With r2SCAN, we obtain for LiScSi2O6 clinopyroxene in C2/c, no. 15 a magnitude of e²qQ/h at the Sc site of 6.65 MHz, a maximum scandium nuclear quadrupole resonance (NQR) frequency of 1.34 MHz, a Si-site Vzz of -2.42 ×10²¹ V/m² and an EFG asymmetry parameter η at the Si site of 0.45. With r2SCAN, we obtain for Y3Mg2Pd3In in Amm2, no. 38 a magnitude of e²qQ/h at the In site of 90.7 MHz and a maximum indium nuclear quadrupole resonance (NQR) frequency of 14.5 MHz. Calculations on CrUMoO6 in P-31c, no. 163 with r2SCAN+U yield a magnitude of e²qQ/h at the Mo site of 0.353 MHz, a maximum molybdenum nuclear quadrupole resonance (NQR) frequency of 0.106 MHz, an O-site Vzz of -5.00 ×10²¹ V/m², an EFG asymmetry parameter η at the O site of 0.70, a magnitude of e²qQ/h at the O site of 3.09 MHz and a maximum oxygen nuclear quadrupole resonance (NQR) frequency of 0.860 MHz. With r2SCAN, we obtain for Ti2TaRh in P4/mmm, no. 123 a magnitude of e²qQ/h at the Ta site of 1857 MHz, a maximum tantalum nuclear quadrupole resonance (NQR) frequency of 398 MHz, a Rh-site Vzz of -5.12 ×10²¹ V/m² and an EFG asymmetry parameter η at the Rh site of 0.00. With r2SCAN, we obtain for Ca5Pd2Bi in I4/mcm, no. 140 a magnitude of e²qQ/h at the Bi site of 64.1 MHz and a maximum bismuth nuclear quadrupole resonance (NQR) frequency of 10.7 MHz. With r2SCAN, we obtain for BaZrN2 in P4/nmm a magnitude of e²qQ/h at the Zr site of 13.5 MHz and a maximum zirconium nuclear quadrupole resonance (NQR) frequency of 4.04 MHz. Calculations on Sc4RhAgGa2 in R-3m, no. 166 with r2SCAN yield a magnitude of e²qQ/h at the Ga site of 4.87 MHz and a maximum gallium nuclear quadrupole resonance (NQR) frequency of 2.43 MHz. Calculations on KNa2BO3 in Pmmn with r2SCAN yield a magnitude of e²qQ/h at the Na site of 2.11 MHz, a maximum sodium nuclear quadrupole resonance (NQR) frequency of 1.10 MHz, a B-site Vzz of 2.65 ×10²¹ V/m², an EFG asymmetry parameter η at the B site of 0.09, a magnitude of e²qQ/h at the B site of 2.60 MHz and a maximum boron nuclear quadrupole resonance (NQR) frequency of 1.30 MHz. With r2SCAN+rVV10, we obtain for C15H13Cl3LuN3O in P-1 a magnitude of e²qQ/h at the O site of 9.00 MHz and a maximum oxygen nuclear quadrupole resonance (NQR) frequency of 2.53 MHz. With r2SCAN+U, we obtain for ZnMn2O4 in I41/amd a magnitude of e²qQ/h at the Mn site of 13.7 MHz, a maximum manganese nuclear quadrupole resonance (NQR) frequency of 4.02 MHz, an O-site Vzz of -3.62 ×10²¹ V/m², an EFG asymmetry parameter η at the O site of 0.57, a magnitude of e²qQ/h at the O site of 2.24 MHz and a maximum oxygen nuclear quadrupole resonance (NQR) frequency of 0.637 MHz. With r2SCAN+rVV10, we obtain for KCaAlTe3 in Cmcm, no. 63 a magnitude of e²qQ/h at the Ca site of 1.57 MHz, a maximum calcium nuclear quadrupole resonance (NQR) frequency of 0.335 MHz, an Al-site Vzz of -2.40 ×10²¹ V/m², an EFG asymmetry parameter η at the Al site of 0.53, a magnitude of e²qQ/h at the Al site of 8.49 MHz and a maximum aluminum nuclear quadrupole resonance (NQR) frequency of 2.43 MHz. Calculations on BaMgAlSn2 in I-4m2, no. 119 with r2SCAN yield a magnitude of e²qQ/h at the Mg site of 1.75 MHz, a maximum magnesium nuclear quadrupole resonance (NQR) frequency of 0.524 MHz, an Al-site Vzz of 0.29 ×10²¹ V/m², an EFG asymmetry parameter η at the Al site of 0.00, a magnitude of e²qQ/h at the Al site of 1.03 MHz and a maximum aluminum nuclear quadrupole resonance (NQR) frequency of 0.308 MHz. With r2SCAN+rVV10, we obtain for Cu(O2)F2 in C2/m, no. 12 a magnitude of e²qQ/h at the O site of 8.83 MHz, a maximum oxygen nuclear quadrupole resonance (NQR) frequency of 2.65 MHz and a F-site Vzz of -7.98 ×10²¹ V/m². With r2SCAN, we obtain for magnesium sulfate in Pmn21, no. 31 a magnitude of e²qQ/h at the S site of 4.40 MHz and a maximum sulfur nuclear quadrupole resonance (NQR) frequency of 2.20 MHz. Experimentally, MgSO4 (Cmcm) has a quadrupole coupling of 2.14 MHz (for S, for ³³S, by solid-state NMR). With r2SCAN, we obtain for SrCaGeS4 in P21/m, no. 11 a magnitude of e²qQ/h at the Ca site of 1.95 MHz, a maximum calcium nuclear quadrupole resonance (NQR) frequency of 0.387 MHz, a Ge-site Vzz of -1.38 ×10²¹ V/m², an EFG asymmetry parameter η at the Ge site of 0.28, a magnitude of e²qQ/h at the Ge site of 6.52 MHz and a maximum germanium nuclear quadrupole resonance (NQR) frequency of 1.08 MHz. With r2SCAN, we obtain for potassium barium phosphate in Pnma, no. 62 a magnitude of e²qQ/h at the Ba site of 40.4 MHz, a maximum barium nuclear quadrupole resonance (NQR) frequency of 21.9 MHz, a P-site Vzz of 0.29 ×10²¹ V/m² and an EFG asymmetry parameter η at the P site of 0.26. Calculations on PbCl2-type BaBrCl in Pnma with r2SCAN+rVV10 yield a magnitude of e²qQ/h at the Br site of 33.7 MHz, a maximum bromine nuclear quadrupole resonance (NQR) frequency of 16.9 MHz, a Cl-site Vzz of 1.79 ×10²¹ V/m², an EFG asymmetry parameter η at the Cl site of 0.01, a magnitude of e²qQ/h at the Cl site of 3.53 MHz and a maximum chlorine nuclear quadrupole resonance (NQR) frequency of 1.76 MHz. With r2SCAN, we obtain for europium thioaluminate in Cccm, no. 66 a magnitude of e²qQ/h at the Al site of 4.63 MHz and a maximum aluminum nuclear quadrupole resonance (NQR) frequency of 1.37 MHz. With r2SCAN, we obtain for TiNb4Al in P21/m, no. 11 a magnitude of e²qQ/h at the Al site of 1.87 MHz and a maximum aluminum nuclear quadrupole resonance (NQR) frequency of 0.540 MHz. Calculations on Bi2MoO6 in Cmce, no. 64 with r2SCAN yield a magnitude of e²qQ/h at the Mo site of 7.75 MHz and a maximum molybdenum nuclear quadrupole resonance (NQR) frequency of 2.31 MHz. Calculations on Rb2Au2ZrSe4 in C222, no. 21 with r2SCAN+rVV10 yield a magnitude of e²qQ/h at the Zr site of 5.86 MHz, a maximum zirconium nuclear quadrupole resonance (NQR) frequency of 1.76 MHz, a Se-site Vzz of 17.0 ×10²¹ V/m² and an EFG asymmetry parameter η at the Se site of 0.79. With r2SCAN, we obtain for K2MgV2O7 in P42/mnm, no. 136 a magnitude of e²qQ/h at the V site of 4.41 MHz and a maximum vanadium nuclear quadrupole resonance (NQR) frequency of 0.928 MHz. With r2SCAN, we obtain for NiInSn3 in C2/m, no. 12 a magnitude of e²qQ/h at the In site of 218 MHz and a maximum indium nuclear quadrupole resonance (NQR) frequency of 34.1 MHz. With r2SCAN, we obtain for Sr5Ga2Ge in I4/mcm, no. 140 a magnitude of e²qQ/h at the Ge site of 5.65 MHz and a maximum germanium nuclear quadrupole resonance (NQR) frequency of 0.942 MHz. With r2SCAN+rVV10, we obtain for Ba2OClF in P3m1 a magnitude of e²qQ/h at the Cl site of 1.20 MHz, a maximum chlorine nuclear quadrupole resonance (NQR) frequency of 0.599 MHz, a F-site Vzz of -0.45 ×10²¹ V/m² and an EFG asymmetry parameter η at the F site of 0.00. With r2SCAN, we obtain for La6RuGa2 in P-62m a magnitude of e²qQ/h at the Ga site of 2.46 MHz and a maximum gallium nuclear quadrupole resonance (NQR) frequency of 1.23 MHz. With r2SCAN, we obtain for ordered GaAs0.75P0.25 in P-43m, no. 215 a magnitude of e²qQ/h at the As site of 8.99 MHz, a maximum arsenic nuclear quadrupole resonance (NQR) frequency of 4.50 MHz and a P-site Vzz of 0.00 ×10²¹ V/m². With r2SCAN, we obtain for SmNiAs in P-6m2, no. 187 a magnitude of e²qQ/h at the As site of 22.9 MHz and a maximum arsenic nuclear quadrupole resonance (NQR) frequency of 11.4 MHz. With r2SCAN, we obtain for LiMgAl3H12 in P21/c a magnitude of e²qQ/h at the Mg site of 1.02 MHz and a maximum magnesium nuclear quadrupole resonance (NQR) frequency of 0.305 MHz. Calculations on Ca2H3Cl in P-3m1 with r2SCAN yield a magnitude of e²qQ/h at the Cl site of 1.89 MHz and a maximum chlorine nuclear quadrupole resonance (NQR) frequency of 0.946 MHz. With r2SCAN, we obtain for SrNiCu in P-6m2, no. 187 a magnitude of e²qQ/h at the Ni site of 1.92 MHz, a maximum nickel nuclear quadrupole resonance (NQR) frequency of 0.959 MHz, a Cu-site Vzz of 2.93 ×10²¹ V/m², an EFG asymmetry parameter η at the Cu site of 0.00, a magnitude of e²qQ/h at the Cu site of 15.6 MHz and a maximum copper nuclear quadrupole resonance (NQR) frequency of 7.80 MHz. Calculations on cesium magnesium phosphate in Pnma, no. 62 with r2SCAN yield a magnitude of e²qQ/h at the Mg site of 1.96 MHz, a maximum magnesium nuclear quadrupole resonance (NQR) frequency of 0.551 MHz, a P-site Vzz of 0.132 ×10²¹ V/m² and an EFG asymmetry parameter η at the P site of 0.48.